| compound | symmetry | system | method | remark | result | observed |
|---|---|---|---|---|---|---|
| RhFeCr₂N | Pmm2, orthorhombic | - | r²SCAN | - | N quadrupolar coupling magnitude 1.44 MHz; highest pure quadrupole resonance frequency of nitrogen 1.15 MHz | - |
| MoY₂Te₃O₁₂ | Pnma, orthorhombic | - | r²SCAN+rVV10 | - | NN Mo–O separation 1.72 Å; NN Te–O separation 1.84 Å; NN Y–O separation 2.22 Å | - |
| HfTe | P-6m2 | - | r²SCAN | metallic, and in good metals electrons carry most of the heat | bulk/shear modulus ratio 1.77; v_l 4.18 km s⁻¹; speed of sound (transverse waves) 2.37 km s⁻¹; average elastic wave velocity v_m 2.64 km s⁻¹; Θ_D 274 K; glass limit of κ_lat 0.61 W/mK | - |
| NaLuSe2 | R-3m | - | r²SCAN+rVV10 | - | density of states effective mass for electrons 1.3 m_e; effective conduction band density of states (300 K) 3.8e+19 cm⁻³; spacing of the two lowest CBs 2.36 eV; hole effective mass 0.66 m_e; m*_DOS,h 1.4 m_e; valence-band effective DOS at 300 K 4.1e+19 cm⁻³ | - |
| monoclinic magnesium tungsten oxide | - | - | r²SCANh | - | theoretical VBM–CBM gap 4.7 eV | band gap = 4.95 eV (77 K, excitation threshold of thermally stimulated luminescence) |
| Ca₂NF (calcium nitride fluoride) | Fd3̄m, cubic | - | r²SCAN | - | elastic constant C11 128 GPa; elastic constant C12 50.5 GPa; elastic constant C44 58.8 GPa | - |
| zircon-type hafnium orthosilicate | - | vacancy–hydrogen complex (Vac_{O}–Hᵢ) | HSE06 | the atom fills the vacancy | total magnetic moment in charge state +1 0 μ_B | - |
| Mo2Mn3Fe | P63/mmc | - | r²SCAN | - | Mn quadrupolar coupling magnitude 17.0 MHz; highest pure quadrupole resonance frequency of manganese 5.11 MHz; V_zz(Fe) -3.85 ×10²¹ V/m²; EFG asymmetry parameter η at the Fe site 0.27 | - |
| SnPt₂O₆ | C2/m, monoclinic | at 600 K | r²SCAN+rVV10 | - | lattice thermal conductivity 26 W/mK; isotope-pure lattice thermal conductivity (LTC) 26 W/mK; lattice thermal conductivity at a grain size of 100 nm 17 W/mK; thermal diffusivity due to phonons 8.3 mm²/s; volumetric specific heat at constant volume 3.14 MJ/(m³ K); anharmonic phonon line width in % of frequency (heat-capacity-weighted average) 1.1 | - |
| monoclinic zirconium oxide | - | nitrogen–hydrogen complex (N_{O}–Hᵢ) | HSE06 | - | binding energy E_b for N_{O}[+] + Hᵢ[+] → (N_{O}–Hᵢ)[2+] (energy cost of separating the pair) 0.75 eV; binding energy E_b for N_{O}[-] + Hᵢ[+] → (N_{O}–Hᵢ)[0] (energy cost of separating the pair) 0.78 eV; binding energy E_b for N_{O}[-] + Hᵢ[-] → (N_{O}–Hᵢ)[2-] (energy cost of separating the pair) -0.16 eV | - |
| zinc-blende beryllium polonide | - | - | PBEsol, with the gap widened to HSE06's | - | high-frequency dielectric constant with the band gap corrected to the HSE06 value 8.3; static dielectric constant with the band gap corrected to the HSE06 value 9.6 | - |
| Mg₂LaGe₂ | P4/mmm, tetragonal | - | r²SCAN | - | V_zz(La) 3.77 ×10²¹ V/m²; EFG asymmetry parameter η at the La site 0.00; La quadrupolar coupling magnitude 18.8 MHz; highest pure quadrupole resonance frequency of lanthanum 4.03 MHz; V_zz(Mg) 0.44 ×10²¹ V/m²; EFG asymmetry parameter η at the Mg site 0.45 | - |
| Na₃VO₄ (trisodium vanadate) | Pnma, orthorhombic | - | r²SCAN | - | ΔE_f -2.3 eV atom⁻¹ | Na3VO4 (phase not stated): formation enthalpy = -1757.9 kJ/mol (298 K) |
| CoTaGe | Pnma, orthorhombic | - | r²SCAN | - | bulk modulus B_0 233 GPa | - |
| ScSi₂ (scandium disilicide) | Cmcm, orthorhombic | - | PET-MAD-S 1.6 (machine-learned potential) | - | volume 17 Å3/atom | ScSi2 (P6/mmm): volume = 15.02 Å³/atom (diffraction) |
| Aurivillius-phase lead bismuth niobate | Cmc2₁, orthorhombic | - | r²SCAN | - | r.m.s. amplitude of vibration of lead parallel to the a axis at 298 K 0.102 Å; square root of the b-axis mean-square displacement of Pb at 298 K 0.108 Å; rms thermal displacement of Pb atoms parallel to c at 298 K 0.090 Å; r.m.s. amplitude of vibration of bismuth parallel to the a axis at 298 K 0.103 Å; square root of the b-axis mean-square displacement of Bi at 298 K 0.091 Å; rms thermal displacement of Bi atoms parallel to c at 298 K 0.100 Å | - |
| phenanthrene (C₁₄H₁₀) | - | - | r²SCAN+D3(BJ) | - | maximum distance from C to its first-shell neighbors 1.449 Å | - |
| Pt₂Y₅Ge₅ | C2/m, monoclinic | - | r²SCAN | - | resistivity–mean free path product along the worst axis 74.0 ×10⁻¹⁶ Ω m² | - |
| Nb4CN3 | P3m1 | - | PBEsol | - | total magnetic moment per atom 0.0 μB/atom | - |
| IrBiSe | P2₁3, cubic | - | r²SCAN with HSE06 band edges | - | p-type doping limit above the VBM -0.35 eV; depth of the n-type pinning level below E_C -0.23 eV | - |
| Am2O2(SO4) | C2/c | - | r²SCAN | - | V_zz(S) 0.61 ×10²¹ V/m²; EFG asymmetry parameter η at the S site 0.19; S quadrupolar coupling magnitude 1.03 MHz; highest pure quadrupole resonance frequency of sulfur 0.518 MHz | - |
| Sr4ZnTi3O12 | Im-3m | - | HSE06 | - | largest absolute integrated magnetization in any O atomic sphere 0.23 μ_B; largest absolute integrated magnetization in any Zn atomic sphere 0.16 μ_B | - |
| rock-salt strontium sulphide | - | on the r2SCAN+rVV10 structure | QSGW with the vertex | - | theoretical VBM–CBM gap 4.5 eV | band gap = 4.3 eV (rock salt, indirect) |
| Cmc21 Cs2S3(110) on F-43m GaAs(111)A, fit 3 | - | - | r²SCAN+rVV10 with HSE06 band edges | - | valence band lineup (Cs₂S₃ measured from GaAs) -0.876 eV; conduction band lineup (Cs₂S₃ measured from GaAs) 0.235 eV | - |
| KAs | P2₁2₁2₁, orthorhombic | - | r²SCAN and r²SCAN+rVV10 | - | highest linear electro-optical (Pockels) coefficient 2.62 pm/V; largest EO figure of merit n³r 33.4 pm/V; maximum electro-optic figure of merit n³r/ε (ε along the field) 3.38 pm/V | - |
| InMoHf₂ | P4/mmm, tetragonal | - | WC | - | lowest zone-centre optic mode frequency (negative when imaginary) 88.87 cm⁻¹ | - |
| Cu2CdSiSe3S | Cm | F on Se's site, site 2a at 0.64 0 0.22 | HSE06 | - | (+/0) defect level above the top of the valence band 1.66 eV; (+/0) defect level below the bottom of the conduction band 0.02 eV | - |
| Na₃CrP₂O₈ | C2/m, monoclinic | - | r²SCAN+U shifted to the HSE06 gap | - | long-wavelength refractive index 1.66; electronic contribution to the dielectric constant 2.75; n(589 nm) 1.68; birefringence in the long-wavelength limit 0.019; Δn(589 nm) 0.022; V_d 50 | - |
| NiMn₅ | Pmmm, orthorhombic | - | SevenNet-l3i5 (machine-learned potential) | - | ΔE_f 0.1 eV atom⁻¹ | - |
| InZnON | Pmc2₁, orthorhombic | - | r²SCAN | - | average second-order on-site IFC of Zn atoms 146 N/m; average second-order on-site IFC of In atoms 259 N/m; average second-order on-site IFC of O atoms 152 N/m; average second-order on-site IFC of N atoms 258 N/m | - |
| Zn₆Ag₉Sr₂ | P6/mmm, hexagonal | - | r²SCAN | - | reflectivity for light of wavelength 450 nm 62 %; reflectivity for light of wavelength 550 nm 72 %; reflectivity for light of wavelength 633 nm 73 %; reflectivity for light of wavelength 650 nm 72 % | - |
| NiHgO₂ | R3̄m, rhombohedral | start: HSE06 | G0W0@HSE06 | - | QP energy gap E_g from HSE06-based G0W0 2.21 eV; smallest same-spin direct gap from G0W0 on top of HSE06 2.48 eV; CBM spin splitting ΔE_CBM (G₀W₀/HSE06) 0.00 eV; splitting between majority- and minority-spin valence band edges in HSE06-based G0W0 0.00 eV | - |